compound  space group  system  experimental value  theory  remark  result
Mg2La3Ga  Cmmm  -  -  DFT-PBEsol  without LO-TO splitting  highest phonon wavenumber at q = 0 (without LO–TO splitting) 213 cm^-1
Nb2Au  P4/nmm  -  -  r2SCAN+SOC  -  volume per atom 17.8 Å3/atom
chalcopyrite silver aluminum telluride  -  (100)-plane biaxial strain: -3%  unstrained AgAlTe2 (I-42d): band gap 2.27 eV (300 K, room-temperature measurement quoted from Tell et al.)  HSEsol  -  theoretical min. direct gap 2.037 eV
Zr3NiIr2Zn3  P-62m  -  -  DFT-r2SCAN  -  wavelength of the reflectance dip 670 nm; reflectance R(λ_dip) 51 %